| Compound | Space group | System | Theory | Result | observed |
|---|---|---|---|---|---|
| rubidium thallium indium fluoride (Rb2TlInF6) | Fm-3m | - | DFT-HSE06 | calculated least direct gap 5.40 eV; calculated band gap with spin-orbit coupling 4.79 eV; calculated least direct gap with spin-orbit coupling 5.30 eV | - |
| indium technetium iodide (InTcI6) | C2/m | - | DFT-HSE06 | calculated least direct gap 1.52 eV | - |
| NbO2F | P-1 | - | DFT-HSE06 | calculated least direct gap 2.84 eV; calculated band gap with spin-orbit coupling 2.83 eV | NbO2F (alloy, Pm-3m): band gap 3.1 eV (diffuse reflectance), band gap 3.29 eV (UV-vis diffuse reflectance) |
| Gd(TeO3)Br | Pnma | - | DFT-HSE06 | calculated least direct gap 4.97 eV; calculated band gap with spin-orbit coupling 4.87 eV | - |
| bismuth copper tin selenide (BiCuSn2Se4) | R3m | - | DFT-HSE06 | calculated least direct gap 0.23 eV | - |
| manganese chromium tin oxide (MnCrSnO6) | P4_2nm | - | DFT-HSE06 | calculated least direct gap 2.30 eV; calculated band gap with spin-orbit coupling 2.21 eV | - |
| cesium silver uranium telluride (Cs2Ag2UTe4) | C2/m | - | DFT-HSE06 | calculated least direct gap 1.37 eV | - |
| Na2LaCeSe4 | P2/m | - | r²SCAN+rVV10 | calculated least direct gap 1.00 eV | - |
| magnesium nickel tin oxide (MgNiSnO4) | Imma | - | r²SCAN+U | calculated least direct gap 2.17 eV; calculated band gap with spin-orbit coupling 2.17 eV | - |
| C15H13Br4NO4 | P-1 | - | DFT-HSE06 | calculated least direct gap 3.31 eV; calculated band gap with spin-orbit coupling 3.30 eV | - |
| KH2S4 | P1 | - | r²SCAN+rVV10 | calculated least direct gap 1.98 eV | - |
| scheelite-type YVO4 | - | - | DFT-HSE06 | calculated least direct gap 4.53 eV; density 4.80 g/cm³; energy above competing phases 46 meV/atom | YVO4 (I41/amd): density 4.22 g/cm³ (298 K); YVO4 (zircon, I41/amd): band gap 3.8 eV (single crystal, optical absorption and reflectance) |
| lanthanum tantalum rhodium antimonide (LaTaRh2Sb2) | Pmn2_1 | - | DFT-HSE06 | calculated least direct gap 1.13 eV; calculated band gap with spin-orbit coupling 0.91 eV; calculated least direct gap with spin-orbit coupling 1.10 eV | - |
| strontium indium plutonium chloride (SrInPuCl6) | P-31c | - | DFT-HSE06 | calculated least direct gap 3.28 eV | - |
| CPN3 | P2_12_12_1 | - | r²SCAN+rVV10 | calculated least direct gap 2.54 eV | - |
| sodium strontium ruthenium oxide (Na3Sr2RuO6) | C2/m | - | DFT-r2SCAN | calculated least direct gap 1.73 eV | - |
| strontium lutetium protactinium oxide (Sr2LuPaO6) | P2_1/c | - | DFT-HSE06 | calculated least direct gap 5.45 eV; calculated band gap with spin-orbit coupling 5.12 eV | - |
| SrGd2Al2O7 | I4/mmm | - | DFT-HSE06 | calculated least direct gap 5.24 eV | - |
| LuN | Fm-3m | on the r2SCAN structure | DD-r²SCANH with spin-orbit coupling | calculated least direct gap 1.38 eV | smallest direct gap 1.6 eV (optical interband edge) |
| yttrium cobalt palladium oxide (Y2CoPdO6) | P2_1/c | - | DFT-HSE06 | calculated least direct gap 2.54 eV | - |
| Tl2Ge2S5 | C2/c | - | DFT-HSE06 | calculated least direct gap 2.94 eV; calculated band gap with spin-orbit coupling 2.69 eV; calculated least direct gap with spin-orbit coupling 2.87 eV | Tl2Ge2S5 (phase not stated): band gap 2.6 eV |
| lanthanum technetium iodide (La6TcI10) | P-1 | - | r²SCAN+rVV10 | calculated least direct gap 0.66 eV; calculated band gap with spin-orbit coupling 0.60 eV | - |
| intermetallic FeGa2Al | P2_1/c | - | DFT-r2SCAN | calculated least direct gap 0.89 eV | - |
| zinc-blende AlP | F-43m | - | DFT-HSE06 | calculated least direct gap 4.16 eV | smallest direct gap 3.62 eV (experimental value from Madelung's handbook) |
| cesium zinc neptunium fluoride (Cs2Zn3NpF12) | R-3m | - | DFT-HSE06 | calculated least direct gap 4.10 eV | - |
| rubidium uranium sulfide (RbUS3) | Pm-3m | - | DFT-HSE06 | calculated least direct gap 1.58 eV | - |
| rubidium technetium hydride (Rb2TcH9) | P-62m | - | DFT-HSE06 | calculated least direct gap 6.17 eV; calculated band gap with spin-orbit coupling 6.02 eV | - |
| rubidium protactinium neptunium oxide (RbPaNpO6) | Imma | - | DFT-HSE06 | calculated least direct gap 3.78 eV | - |
| zinc-blende MgSe | F-43m | - | DFT-HSE06 | calculated least direct gap 3.62 eV | band gap 4.05 eV (zinc blende, 300 K) |
| hafnium zirconium oxide (Hf3ZrO8) | P-1 | - | DFT-HSE06 | calculated least direct gap 5.58 eV; calculated band gap with spin-orbit coupling 5.51 eV | - |
| ZnGa3ON3 | P1 | - | DFT-HSE06 | calculated least direct gap 1.52 eV; calculated band gap with spin-orbit coupling 1.52 eV | - |
| AlSbF8 | C2/c | - | DFT-HSE06 | calculated least direct gap 7.29 eV; calculated band gap with spin-orbit coupling 7.15 eV | - |